Calculated properties

formula	symmetry	theory	remark	E_f [eV atom⁻¹]	experiment
ordered In0.2Al0.8Sb	Imm2, No. 44	OFR2	doubtful: it includes the strain energy of another functional's geometry	-0.21	-
L12 Pd3V	-	r2SCAN meta-GGA	-	-0.28	-
rock-salt INa	-	DFT (PBE)	-	-1.28	formation enthalpy -287.7 kJ/mol (compiled standard enthalpy)
Pd-Al compound Pd5Al6	P-3m1, No. 164	r2SCAN meta-GGA	-	-0.84	-
ordered AlP0.8As0.2	Imm2, No. 44	DFT (PBEsol)	-	-0.54	-
Y-Cu-In compound Y2Cu3In	Fmmm, No. 69	r2SCAN meta-GGA	-	-0.28	-
cubic BaO3Sn	-	HSE06 hybrid DFT	-	-2.30	-
SrIr2Sb2 (strontium iridium antimonide)	P4/nmm, No. 129	r2SCAN meta-GGA	-	-0.58	-
Ca4CdO5 (calcium cadmium oxide)	C2/m, No. 12	r2SCAN meta-GGA	-	-2.84	-
Ba8Cu3La4N6O6	Immm, No. 71	r2SCAN meta-GGA	-	-1.76	-
Mg4FeO5	P21/m	r²SCAN+U	-	-2.66	-
MgTcBr6	P-31m	r²SCAN+rVV10	-	-0.97	-
CCr2LaLuSi2	Cmcm, No. 63	PET-OMat-S (machine-learned potential)	-	-0.48	-
Co2VTe3 (cobalt vanadium telluride)	P2_1/m, No. 11	r²SCAN+rVV10	-	-0.23	-
Mo-Cr-Ni-Rh compound MoCrNiRh	Pmmm, No. 47	r2SCAN meta-GGA	-	-0.02	-
ScBiSe (scandium bismuth selenide)	I4/mmm, No. 139	DFT (PBEsol)	-	-0.90	-